Ionization energy
- Pm: 5.58 eV
- C: 11.26 eV
- Ge: 7.90 eV
- Sc: 6.56 eV
- Co: 7.88 eV
- Lu: 5.43 eV